Computed values

formula & symmetry & system & experiment & method & remark & result \\
\hline
BiSc$_{4}$TeSe$_{2}$ & P2/m & - & - & DFT (r2SCAN) & - & minimum Sc–Se interatomic distance 2.72 angstrom; minimum Bi–Sc interatomic distance 2.96 angstrom; minimum Sc–Te interatomic distance 2.99 angstrom \\
BaRhIr$_{2}$Ga$_{4}$ & R$\bar{3}$m & - & - & DFT (r2SCAN) & - & unscreened Drude plasma energy 3.90 eV; minimum unscreened plasma energy over polarizations 2.05 eV; first (lowest) plasmon energy 12.90 eV; solar absorptance of an opaque sample 45 %; visible light transmittance of a 10 nm film 28 %; width of the hyperbolic frequency range 0.00 eV \\
BaSrCaFeO$_{6}$ & F$\bar{4}$3m & - & - & r2SCAN+U & has imaginary modes; may be too low, without LO-TO splitting & highest phonon frequency ω$_{max}$ 709 cm-1 \\
Zr$_{3}$VRu$_{4}$ & P4/mmm & - & - & DFT (r2SCAN) & - & modulus of rigidity 84.9 GPa; elastic modulus (E) 223 GPa; Poisson's ratio (μ) 0.31; volumetric mass density 9.24 g/cc; K 200 GPa; universal anisotropic index 0.29 \\
HfTiS4 & P2/m & - & - & r2SCAN + SOC & The undoped crystal's own electrons and holes change the coefficient by 10 μV/K or more up to 10¹⁹ per cm³ at 600 K and up to 10¹⁹ at 900 K, and the second set's often at heavier doping and lower temperature too. Those values hang on the gap, and on giving electrons and holes the same relaxation time. r2SCAN usually makes a gap too narrow. HSE06 gives these bands a gap of 1.08 eV & intrinsic conductivity normalised by the scattering time τ along the axis of highest σ at 300 K 0.00017 ×10¹⁸ per Ω m s; intrinsic conductivity normalised by the scattering time τ along the axis of highest σ at 600 K 0.082 ×10¹⁸ per Ω m s; intrinsic conductivity normalised by the scattering time τ along the axis of highest σ at 900 K 0.90 ×10¹⁸ per Ω m s; second-largest eigenvalue of the σ/τ tensor at zero doping and 300 K 0.00013 ×10¹⁸ per Ω m s; second-largest eigenvalue of the σ/τ tensor at zero doping and 600 K 0.080 ×10¹⁸ per Ω m s; second-largest eigenvalue of the σ/τ tensor at zero doping and 900 K 0.79 ×10¹⁸ per Ω m s \\
CaMnTi(PO$_{4}$)$_{3}$ & Cc & at 300 kelvin & - & r2SCAN+U & - & C$_{V}$ per unit volume 2.14 MJ/(m³ K) \\
RhBrCl$_{2}$ & C2/m & - & - & r2SCAN+rVV10 & - & hole mass 16° off [10$\bar{1}$] 1.1 m_e; hole effective mass along the b axis 1.8 m_e; hole mass 15° off [101] 3.0 m_e \\
ZrFeCoP2 & I-4m2 & - & - & DFT (r2SCAN) & - & avg. Bader vol. (Zr) 13.2 Å^3; avg. Bader vol. (Fe) 10.5 Å^3; avg. Bader vol. (Co) 10.7 Å^3; avg. Bader vol. (P) 14.8 Å^3 \\
Cd$_{4}$Hg$_{2}$S$_{3}$TeSe$_{2}$ & Cm & - & - & SevenNet-0 (machine-learned potential) & - & average volume per atom 29.3 Å³ per atom \\
Li$_{3}$Tl$_{2}$NiO$_{6}$ & C2/m & - & - & hybrid DFT (HSE06) & - & theoretical energy band gap 2.03 eV \\
a-Si$_{3}$N$_{4}$ & - & B$_\text{i}$ & - & hybrid DFT (HSE06) & this method missed its lab check in oxides; a learned potential made the glass; often inside a band & standard deviation of the site distribution of vertical levels for the +2 to +3 transition, referenced to the valence band top 0.41 eV \\
Ge$_{4}$SPoTe$_{2}$ & Fmm2 & (001) plane strained biaxially by +0.8% & - & DFT (r2SCAN) & - & strain energy per atom 0.789 meV atom⁻¹; average in-plane stress (tensile positive) 0.655 GPa \\
In$_{6}$SnCl$_{8}$ & R$\bar{3}$ & - & - & r2SCAN+rVV10 & - & average net Bader charge per In atom 0.76 e; average net Bader charge per Sn atom 1.33 e; average net Bader charge per Cl atom -0.73 e \\
Pb$_{3}$Sn$_{2}$SeTe$_{4}$ & Imm2 & - & - & HISS & - & theoretical minimum direct energy gap 0.644 eV \\
TiIr$_{3}$ (110) deposited on MnAs (10$\bar{1}$0) & - & - & - & r2SCAN+rVV10 & - & ideal work of separation 3.51 J/m2; minimum distance across the interface d$_{min}$ 2.39 angstrom; ΔΦ (TiIr$_{3}$ relative to MnAs) -0.193 eV \\
SmMgIn & P$\bar{6}$2m & - & - & DFT (r2SCAN) & - & C$_{abs}$/V of a small sphere in water (400–700 nm) 17 μm²/μm³; C$_{abs}$/V of a small sphere in water (700–1350 nm) 3.6 μm²/μm³ \\
Rb$_{2}$MnP$_{2}$S$_{6}$ & P2$_{1}$/c & - & volume 25.81 Å³/atom (293 K, diffraction) & r2SCAN+rVV10 & - & average volume per atom 25.2 Å³ per atom \\
SrIrF6 & P-1 & - & - & DFT (r2SCAN) & - & elastic constant C$_{24}$ 6.6 GPa; elastic constant C$_{25}$ 1.5 GPa; elastic constant C$_{26}$ 3.8 GPa; elastic constant C$_{34}$ 8.1 GPa; elastic constant C$_{35}$ 2.8 GPa; elastic constant C$_{36}$ 4.6 GPa \\
Na$_{2}$USnSe$_{4}$ & P2/m & - & - & r2SCAN+rVV10 shifted to the HSE06 gap & - & theoretical offset of the absorption onset above the band gap 0.34 eV; photon energy at which the direct absorption coefficient reaches 10 μm⁻¹ 2.21 eV; α$_{direct}$ at λ = 589 nm 5.6 per μm; ideal solar cell efficiency η (thickness L = 0.5 μm, direct absorption) 21.1 % \\
Sr$_{4}$Te$_{3}$S & Pm$\bar{3}$m & -1% axial strain in the [001] direction & - & DFT (r2SCAN) & - & strain energy per atom 1.014 meV atom⁻¹; uniaxial normal stress (compression negative) -0.908 GPa \\
Sr3Rh8B6 & Fmmm & (111) surface, ending in B over Sr & - & DFT (r2SCAN) & - & work function Φ 3.24 eV \\
NdTa$_{2}$O$_{6}$ & Pmma & - & - & DFT (r2SCAN) & - & 633 nm reflectivity contrast between light polarizations 13 points \\
Li$_{3}$LaAs$_{2}$ & P$\bar{3}$m1 & - & - & DFT (r2SCAN) & - & average volume per atom 19.3 Å³ per atom \\
Sn3S & Pmm2 & +2% biaxial strain in the (001) plane & - & hybrid DFT (HSE06) & doubtful: the k-mesh, or the interpolation on it, may be too coarse & density of states N(E) averaged over approximately E$_{F}$ ± 0.2 eV 0.294 states/eV per atom; average v$_{F}$ 9.744 10⁵ m/s \\